{"compound": "Ca2TeSe", "space_group": "R-3m", "method": "r2SCAN+rVV10", "magnetic moment [μB per atom]": 0.00}
{"compound": "GaO6Y3", "space_group": "Cmc21", "system": "4 GPa", "method": "hybrid DFT (HSE06)", "calculated band gap [eV]": 5.58, "measured": "GaO6Y3 (Cmc21) at ambient pressure: band gap 5.49 eV (powder, UV-visible absorption)"}